DFT results

We ran r2SCAN on AcFe2H6 [P6/mmm] and found that its formation energy per atom is -0.34 eV/atom.

We ran PBEsol on the Pd-Ag-Au-In compound Pd6AgAu3In2 [Cm] and found that its formation energy per atom is -0.34 eV/atom.

We ran r2SCAN+rVV10 on TiHSeBr [R3m] and found that its formation energy per atom is -1.04 eV/atom.

When Mo2O3(PO4)2 [Fmm2] is calculated with r2SCAN+U, the formation energy per atom is -2.13 eV/atom.

When ferroelectric TaLiO3 is calculated with r2SCAN, the formation energy per atom is -2.95 eV/atom. Measurements on it find a formation enthalpy of -1416 kJ/mol (rhombohedral, powder, 298 K, oxide melt solution calorimetry with thermochemical cycle).

When B2 AlRu [Pm-3m] is calculated with r2SCAN, the formation energy per atom is -0.71 eV/atom. Measurements on AlRu (Pm-3m) find a formation enthalpy of -120 kJ/mol.

When the titanium tantalum boride TiTa2B2 [P4/mbm] is calculated with r2SCAN, the formation energy per atom is -0.73 eV/atom.

When Tl2Ca4O6(CO3) [Imm2] is calculated with r2SCAN, the formation energy per atom is -2.22 eV/atom.

We ran HSE06+D3(BJ) on CCl3F [Pnma] (remark: doubtful: it includes the strain energy of another functional's geometry) and found that its formation energy per atom is -0.69 eV/atom.

When ordered Ge0.4375Si0.5625 [P1] is calculated with r2SCAN, the formation energy per atom is 0.01 eV/atom.

We ran PET-OMat-S (machine-learned potential) on ordered GeS0.5Se0.25Te0.25 [R3m] and found that its formation energy per atom is -0.17 eV/atom.

We ran r2SCAN+rVV10 on CuBaSbSe3 [Pbam] and found that its formation energy per atom is -1.00 eV/atom.